DFT results

crystal & space group & experiment & functional & mean atomic volume [A^3/atom] \\
\hline
PtV3 & Pm-3m & volume = 15.04 Å³/atom (diffraction) & PBE & 14.0 \\